Calculated properties

SevenNet-l3i5+D3(BJ) (machine-learned potential) predicts that CaBiO3 in R-3 has a volume per atom of 15.1 Å^3/atom.
r²SCAN+rVV10 gives K2O3Te in P-3 a volume per atom of 19.5 Å^3/atom. When K2O3Te (P-3) is measured, the volume is 20.11 Å³/atom (diffraction).
r²SCAN predicts that FKO6Te3 in R-3 has a volume per atom of 16.6 Å^3/atom. In the lab, it shows a volume of 16.26 Å³/atom (diffraction).
PET-MAD-S 1.6 (machine-learned potential) predicts that Al2As2InP in I-4m2 (-2% uniaxial strain along [110]) has a volume per atom of 23.6 Å^3/atom.